First-principles data

We ran DFT-r2SCAN on the point defect $\mathrm{V_{Y}}$[0] (next to 5 Al, 6 Y and 4 Zn) in orthorhombic Y$_3$Zn$_2$Al$_3$ (space group Cmcm) (48-atom simulation cell) and found that its average outward movement of the atoms coordinating the defect site is -0.009 Å and its largest atomic shift in the host crystal is 0.085 Å.
We ran DFT-r2SCAN on orthorhombic Mg$_2$TiO$_4$ (space group Pbam) and found that its m$_e$* (DOS) is 8.8 m_e, its effective density of states in the conduction band at room temperature is 6.5e+20 cm^-3, its E$_{CB2}$ − E$_{CB1}$ is 0.00 eV, its m$_h$* is 1.1 m_e, its valence-band density-of-states effective mass is 1.2 m_e and its 300 K effective density of valence-band states N$_V$ is 3.4e+19 cm^-3.
When rhombohedral TaW$_2$Fe$_9$ (space group R$\bar{3}$m) is calculated with DFT-r2SCAN, the magnetic moment at the Ta site is -0.50 μB and the magnetic moment at the W site is -0.08 μB.
We ran r²SCAN with HSE06 band edges on interstitial F in CsBiF6 (space group R-3) and found that its full width at half maximum of the emission band at room temperature for hole capture at charge -1 is 0.58 eV.
We ran DFT-r2SCAN on tetragonal BaCaMgAu$_2$ (space group I$\bar{4}$m2) and found that its bare conduction-electron plasma energy E$_p$ is 3.79 eV, its lowest-energy plasmon is 4.06 eV, its spectral width of the transmission window above the plasmon is 0.00 eV, its plasmonic quality factor −ε$_1$/ε$_2$ at 633 nm is 0.65, its solar absorptance α$_s$ (opaque) is 33 % and its visible light transmittance of a 10 nm film is 38 %.
When orthorhombic V$_2$Ir$_2$Ge$_9$ (space group Imm2) (temperature: 300) is calculated with Boltzmann equation in r²SCAN, the κ$_l$,avg at room temperature (r²SCAN) is 12.9 W/(m·K), the ⟨Γ/ω⟩ (phonon BTE, r2SCAN, 300 K) is 0.51 % and the relative coherence contribution to the lattice thermal conductivity at room temperature (BTE, r2SCAN) is 1.89 %.
We ran r²SCAN+rVV10 shifted to the HSE06 gap on rhombohedral PbCeBr$_6$ (space group R$\bar{3}$) and found that its calculated absorption threshold measured from the band-gap energy is 0.21 eV, its direct absorption onset at α = 10 μm⁻¹ is 2.33 eV, its absorption coefficient at 589 nm from direct transitions is 0.042 per μm and its limiting efficiency of a 0.5-micrometre-thick solar cell based on the direct absorption spectrum is 16.7 %.
When rhombohedral LaAl(BO$_3$)$_2$ (space group R$\bar{3}$) is calculated with DFT-r2SCAN, the hull distance is 10 meV per atom, the cohesive energy per atom is 6.84 eV per atom and the mass density is 4.46 g cm⁻³.
We ran DFT-r2SCAN on tetragonal Nb$_2$MoCo (space group P4/mmm) and found that its plasma frequency is 5.36 eV, its root-mean-square Fermi velocity is 5.41 ×10⁵ m/s, its resistivity–mean free path product (ρλ) is 10.5 ×10⁻¹⁶ Ω m², its min. plasma freq. is 5.17 eV, its plasma frequency along the direction where it is highest is 5.73 eV and its resistivity–mean free path product along the best axis is 9.09 ×10⁻¹⁶ Ω m².
When tetragonal EuZn$_{11}$ (space group I4$_1$/amd) is calculated with DFT-r2SCAN, the Zn–Zn nearest-neighbor distance is 2.56 Å and the distance between the nearest europium and zinc atoms is 3.26 Å.
We ran OFR2 on cubic Ca$_6$HfS$_8$ (space group Fm$\bar{3}$m) and found that its m$_h$* (harmonic average over directions) is 0.681 m_e.
We ran DFT-r2SCAN on tetragonal Sc$_2$Ti$_2$BiSb (space group I4mm) and found that its Sc 3d projected DOS at the Fermi level (states/eV per Sc atom) is 0.90, its Ti 3d projected DOS at the Fermi level (states/eV per Ti atom) is 0.83, its Bi 6s projected DOS at the Fermi level (states/eV per Bi atom) is 0.002, its Bi 6p projected DOS at the Fermi level (states/eV per Bi atom) is 0.055, its Sb 5s projected DOS at the Fermi level (states/eV per Sb atom) is 0.002 and its Sb 5p projected DOS at the Fermi level (states/eV per Sb atom) is 0.054.
When CaPd8Ga4 (space group I4/mmm) is calculated with DFT-r2SCAN, the plasma frequency is 4.29 eV, the root-mean-square Fermi velocity is 5.94 ×10⁵ m/s, the resistivity–mean free path product (ρλ) is 16.6 ×10⁻¹⁶ Ω m², the min. plasma freq. is 4.24 eV, the plasma frequency along the direction where it is highest is 4.32 eV and the resistivity–mean free path product along the best axis is 16.0 ×10⁻¹⁶ Ω m².
When the point defect $\mathrm{As_{Se}}$ in tetragonal Ba$_2$TeSe$_2$ (space group I4/mmm) (growth conditions giving the lowest defect formation energy) is calculated with r²SCAN+rVV10 with HSE06 band edges, the formation energy at the VBM for charge state +1 is 1.54 eV, the formation energy at the VBM for charge state 0 is 1.78 eV and the formation energy at the VBM for charge state -1 is 2.61 eV.
We ran DFT-r2SCAN on monoclinic Mg$_3$IrGa$_3$ (space group C2/m) and found that its 46 component of the elastic stiffness tensor in Voigt notation is 2.5 GPa.
We ran r²SCAN with HSE06 band edges on the point defect $\mathrm{N_{O}}$ in rhombohedral Y$_4$Ti$_3$GeO$_{14}$ (space group R$\bar{3}$m) (Wyck. 18h, x/a = 0.14, y/b = 0.86, z/c = 0.69, allowed chemical potentials that minimize the defect's E$_f$) and found that its formation energy at the VBM for charge state +3 is -2.36 eV, its formation energy at the VBM for charge state +2 is -0.75 eV, its formation energy at the VBM for charge state 0 is 3.44 eV and its formation energy at the VBM for charge state -1 is 4.89 eV.
We ran DFT-r2SCAN on YFe4Ge2 (space group Pnnm) and found that its shear elastic modulus is 66 GPa and its E is 166 GPa.
When monoclinic NaNi$_2$In$_2$ (space group C2/m) (at the lattice parameters of SrNi$_2$In$_2$) is calculated with PET-OMat-S (machine-learned potential), the bulk modulus B$_0$ is 33 GPa.
As measured, InNbO4 (P2/c) has a volume of 11.96 Å³/atom (diffraction). When orthorhombic InNbO$_4$ (space group Pnc2) is calculated with DFT-r2SCAN, the volume is 12 Å^3/atom.
We ran DFT-r2SCAN on tetragonal In$_2$GaAs$_3$ (space group I$\bar{4}$m2) and found that its lowest zone-center optical phonon frequency (negative if imaginary) is 52.77 cm⁻¹, its average lattice thermal conductivity at room temperature is 17.08 W/(m·K), its lattice thermal conductivity perpendicular to the c axis at room temperature is 18.29 W/(m·K), its c-axis phonon thermal conductivity κ$_{ph}$ at room temperature is 14.65 W/(m·K) and its isotopically pure lattice thermal conductivity κ$_{pure}$ at room temperature, averaged over x, y and z is 17.14 W/(m·K).
When LaAuGa (space group Imm2) is calculated with PET-OMat-S (machine-learned potential), the VRH shear modulus G is 33.83 GPa, the Young's modulus (Voigt–Reuss–Hill average) is 87.39 GPa, the highest phonon frequency at q = 0 for the cell used in the calculation is 182.4 cm⁻¹, the Poisson's ratio (Voigt–Reuss–Hill average) is 0.292, the v$_L$ (polycrystal) is 3.476 km/s and the v$_t$ (polycrystal) is 1.885 km/s.
When monoclinic SrCa$_6$Ag$_2$ (space group C2/m) is calculated with DFT-r2SCAN, the mean Bader charge on strontium atoms is 0.87 e and the mean Bader charge on calcium atoms is 0.83 e.
We ran r²SCAN+rVV10 on monoclinic Ta$_3$SBr$_7$ (space group Cm) (300 K) and found that its a-axis lattice thermal conductivity of a single 100 nm grain is 3.5 W/(m·K), its lattice thermal conductivity κ$_L$ of an individual 100 nm crystallite along the b axis is 3.5 W/(m·K) and its intragranular κ$_{lat}$ along the c axis (grain size 100 nm) is 2.0 W/(m·K).
When monoclinic NiGe (space group C2/m) is calculated with DFT-PBEsol, the electronic DOS in a window of about ±0.2 eV centered on the Fermi energy is 0.396 states/eV per atom, the average v$_F$ is 5.447 10⁵ m/s and the structural energy difference relative to the P213 form is -12.06 meV per atom.
We ran DFT-r2SCAN on hexagonal Zr$_3$Au$_4$Ge$_2$ (space group P$\bar{6}$2m) and found that its E$_f$ is -0.6 eV per atom.
We ran PBE0 on the $\mathrm{V_{O}}$–$\mathrm{Ti_{In}}$ center in bixbyite In$_2$O$_3$ and found that its metastable (2+/+) thermodynamic transition level above the valence band edge is 2.65 eV.
We ran r²SCAN with spin–orbit coupling on K3FeF6 (space group Fm-3m) and found that its anisotropy constant K is -0.041 MJ/m³ and its magnetic anisotropy energy (MAE) is -0.044 meV per magnetic atom.
When anglesite (PbSO$_4$) is calculated with derived from a search for surface states (r²SCAN) (remark: may differ on a face or cut of like energy), the surface band gap as a percentage of the bulk gap at the semi-local level is 100 %.
When trigonal Cs$_3$Li$_2$PuBr$_8$ (space group P$\bar{3}$m1) is calculated with r²SCAN+U, the hull distance is 61 meV per atom and the mass density is 3.98 g cm⁻³.
We ran r²SCAN+rVV10 with HSE06 band edges on rhombohedral GeSb$_2$Te$_4$ (0001)/rhombohedral Al$_2$O$_3$ (0001) and found that its VBO (GeSb$_2$Te$_4$ − Al$_2$O$_3$) is 2.41 eV and its CBO (GeSb$_2$Te$_4$ − Al$_2$O$_3$) is -5.56 eV.
When the hexagonal C (0001)/monoclinic SrGa$_4$O$_7$ (110) interface is calculated with r²SCAN+rVV10 (remark: this method failed a lab check: work of separation), the work per unit area to separate the interface into two free surfaces is 0.310 J m⁻².
We ran DFT-r2SCAN on Ni2ErP2(116) (space group I4/mmm, no. 139) (spin-restricted) and found that its surface energy per unit area is 1.3 J m⁻².